ordered Zr2In0.5Ga0.5 [P4/mcc]
functional: DFT-r2SCAN
volume: 21.7 Å³ per atom

Ti2MnSbO8 [Cmmm]
functional: r2SCAN+U
volume: 10.8 Å³ per atom

In3AgLa2 [P3m1]
functional: AM05
volume: 26.8 Å³ per atom

VSi4C5 [R3m]
functional: DFT-PBEsol
volume: 10.6 Å³ per atom

LaGeP2 [P1]
functional: r2SCAN+rVV10
volume: 22.7 Å³ per atom

Co2HfB2 [I4/mmm]
functional: DFT-r2SCAN
volume: 10.0 Å³ per atom

Fe2Si3 [P-4c2]
functional: DFT-r2SCAN
volume: 11.7 Å³ per atom

NiSr2BaO4 [C2/c], at 7.5 GPa
functional: DFT-PBEsol
volume: 14.9 Å³ per atom

Zr2Lu2Se7 [Fd-3m]
functional: DFT-PBEsol
volume: 25.7 Å³ per atom

WTa5 [Cmmm]
functional: PET-OMAD-S (machine-learned potential)
volume: 17.3 Å³ per atom

ZnWO4 [C2/c]
functional: r2SCAN+rVV10
volume: 11.8 Å³ per atom
lab value: ZnWO4 (P2/c): volume 11.03 Å³/atom (diffraction)

Pd6TeS5 [R32]
functional: DFT-r2SCAN
volume: 17.2 Å³ per atom

Mn2Ge [P63/mmc], -3% uniaxial strain along [0001]
functional: DFT (LDA)
remark: doubtful
volume: 11.4 Å³ per atom

TiSiO4 [P2/c]
functional: DFT-PBEsol
volume: 8.9 Å³ per atom

CaAg2Ga3 [P6/mmm]
functional: DFT-r2SCAN
volume: 19.1 Å³ per atom

Cu2CsI2Br [P21/m]
functional: r2SCAN+rVV10
volume: 32.1 Å³ per atom

Ni4PdCo [Pm]
functional: DFT-PBEsol
volume: 11.2 Å³ per atom

Pd5Re [Cmmm], (001) in-plane biaxial strain of -2.4%
functional: DFT-HSE06
volume: 14.3 Å³ per atom

Zr3Sc [P-6m2]
functional: DFT-HSE06
volume: 23.8 Å³ per atom

Pb5SSe2Te2 [R3m]
functional: DFT (LDA)
volume: 29.0 Å³ per atom

cubic SrTiO3 [Pm-3m], -1.2% biaxial strain in the (111) plane
functional: mBEEF
volume: 11.8 Å³ per atom
lab value: unstrained SrTiO3 (Pm-3m): volume 11.91 Å³/atom (diffraction)

Al3Fe7 [C2/m]
functional: DFT-r2SCAN
volume: 12.3 Å³ per atom

CrTa7 [R-3m]
functional: DFT-r2SCAN
volume: 17.5 Å³ per atom

SiAsSe [Pnna]
functional: r2SCAN+rVV10
volume: 24.6 Å³ per atom

MnCuAs [P4/nmm], (001) in-plane biaxial strain of -3%
functional: DFT-PBEsol
remark: not the ground state
volume: 12.8 Å³ per atom

Ta4ON [I-4m2]
functional: SevenNet-l3i5 (machine-learned potential)
volume: 13.6 Å³ per atom

Zn2Pd3Mn [Cmmm]
functional: DFT-r2SCAN
volume: 14.2 Å³ per atom

MgCdZn2S4 [Pc]
functional: DFT-r2SCAN
volume: 21.7 Å³ per atom

C6H14AuN4O12 [P-1]
functional: rVV10
volume: 9.3 Å³ per atom

GaZnRuIr [F-43m]
functional: SCAN+rVV10
volume: 13.2 Å³ per atom

W7GeSi4 [P4/nmm]
functional: DFT-r2SCAN
volume: 14.6 Å³ per atom

ScS1−xPx (x = 0.5) [Fm-3m], randomly mixed alloy
functional: DFT-r2SCAN
volume: 18.3 Å³ per atom